Simulation summary

r2SCAN+U gives NaCoF3 (sodium cobalt fluoride) in Cmcm, No. 63 a Neel temperature of 24 K, a mean field temperature of 53 K, a Curie Weiss temperature of -19 K, a magnon bandwidth of 12 meV, a fastest magnon speed of 3.5 km/s and a slowest magnon speed of 0.36 km/s. Experiment gives NaCoF3 (Pnma) a Néel temperature of 74 K and a Curie-Weiss temperature of -207 K.

r2SCAN+rVV10 gives C6H3FeN2O5 in C2/c, No. 15 a Neel temperature of 51 K, a mean field temperature of 88 K, a Curie Weiss temperature of -97 K, a magnon bandwidth of 11 meV, a fastest magnon speed of 3.8 km/s and a slowest magnon speed of 2.0 km/s.

r2SCAN+U+rVV10 gives NiTeO4 in P2/m a Neel temperature of 19 K, a mean field temperature of 32 K, a Curie Weiss temperature of -10 K, a magnon bandwidth of 13 meV, a fastest magnon speed of 4.3 km/s and a slowest magnon speed of 0.35 km/s.

r2SCAN+U gives LiFePO4 (lithium iron phosphate) in Pnma, No. 62 a Neel temperature of 28 K, a mean field temperature of 42 K, a Curie Weiss temperature of -56 K, a magnon bandwidth of 6.1 meV and a fastest magnon speed of 2.1 km/s. As measured, LiFePO4 (Pnma) has a Néel temperature of 50 K (from magnetic susceptibility and thermal expansion, on a single crystal) and a Curie-Weiss temperature of -78 K (give or take 15, a mean over directions, from the magnetic susceptibility, on a single crystal).